Formula & Space group & System & Method & Remark & Result & lab value \\
\hline
Ba5Ti2N6 & P-1, #2 & p-type transport & r2SCAN + SOC & - & 300 K Seebeck coefficient when doped to 1e+18 carriers per cubic centimeter 711 μV K⁻¹; 300 K Seebeck coefficient when doped to 1e+19 carriers per cubic centimeter 512 μV K⁻¹; 300 K Seebeck coefficient when doped to 1e+20 carriers per cubic centimeter 314 μV K⁻¹; 300 K Seebeck coefficient when doped to 1e+21 carriers per cubic centimeter 117 μV K⁻¹ & - \\
1T-ZrS2 & P-3m1 & - & r2SCAN + SOC & The undoped crystal's own electrons and holes change the coefficient by 10 μV/K or more up to 10¹⁸ per cm³ at 900 K, and the second set's often at heavier doping and lower temperature too. Those values hang on the gap, and on giving electrons and holes the same relaxation time. r2SCAN usually makes a gap too narrow. HSE06 gives these bands a gap of 1.66 eV & undoped Seebeck coefficient at 600 K -66 μV K⁻¹; undoped Seebeck coefficient at 900 K -55 μV K⁻¹ & - \\
Tl2PoTe3 & R-3m, #166 & - & DFT (r2SCAN) & - & magnetization M 0.00 μB/atom & - \\
zinc-blende MgTe (331) surface & - & - & r2SCAN+rVV10 & may be polar & surface formation energy 0.65 J/m^2 & - \\
MgMnSi2O6 & C2/c, #15 & - & r2SCAN+U & - & stiffness matrix element C44 66.2 GPa; stiffness matrix element C55 61.9 GPa; stiffness matrix element C66 45.0 GPa; stiffness matrix element C15 26.4 GPa; stiffness matrix element C25 7.5 GPa; stiffness matrix element C35 3.7 GPa & - \\
Sr8GeBi5 & I-4, #82 & - & r2SCAN+rVV10 & - & NN Sr–Bi separation 3.35 Å; NN Sr–Ge separation 3.36 Å & - \\
La2RhCu4Ga3 & P-4m2 & - & DFT (r2SCAN) & - & real relative permittivity (n² − k²) at 633 nm -8.3; optical dielectric constant (imaginary part, 633 nm) 14 & - \\
C2H6Ag2N12 & C2/c, #15 & - & r2SCAN+rVV10 & - & stiffness matrix element C11 72.0 GPa; stiffness matrix element C12 16.8 GPa; stiffness matrix element C13 24.9 GPa; stiffness matrix element C22 26.5 GPa; stiffness matrix element C23 17.3 GPa; stiffness matrix element C33 49.6 GPa & - \\
SrAl4O7 & Pnma, #62 & - & DFT (r2SCAN) & - & bulk elastic modulus 35 GPa & - \\
Rh4PdPt8 & C2/m, #12 & - & DFT (r2SCAN) & - & DOS at the Fermi level 1.30 per eV per atom & - \\
SrCo3Pd4O12 & Im-3, #204 & - & r2SCAN+U & - & formation energy from the elements -1.07 eV per atom & - \\
Tl2CeP2S7 & P21/c, #14 & - & MS2 & - & volume per atom 26.2 A^3/atom & volume 25.06 Å³/atom (175 K, diffraction) \\
Zr2CoNi & P21/m, #11 & under biaxial strain of -0.5% in the (001) plane & DFT (r2SCAN) & - & lowest optical-branch frequency at the BZ center (negative for an imaginary mode) 91.95 cm-1 & - \\
InGeTe2 & R-3m & -0.5% uniaxial strain along [1-100] & DFT (r2SCAN) & without LO-TO splitting & highest-frequency Γ mode without LO–TO splitting 146 cm-1 & - \\
Y4AuS2 & Cmcm & - & hybrid DFT (HSE06) & - & computed energy band gap 0.00 eV & - \\
S8O & Pca21, #29 & - & r2SCAN+rVV10 & - & E_hull 48 meV per atom; cohesion energy 3.18 eV per atom; density 2.17 g cm⁻³ & density 2.13 g/cm³ \\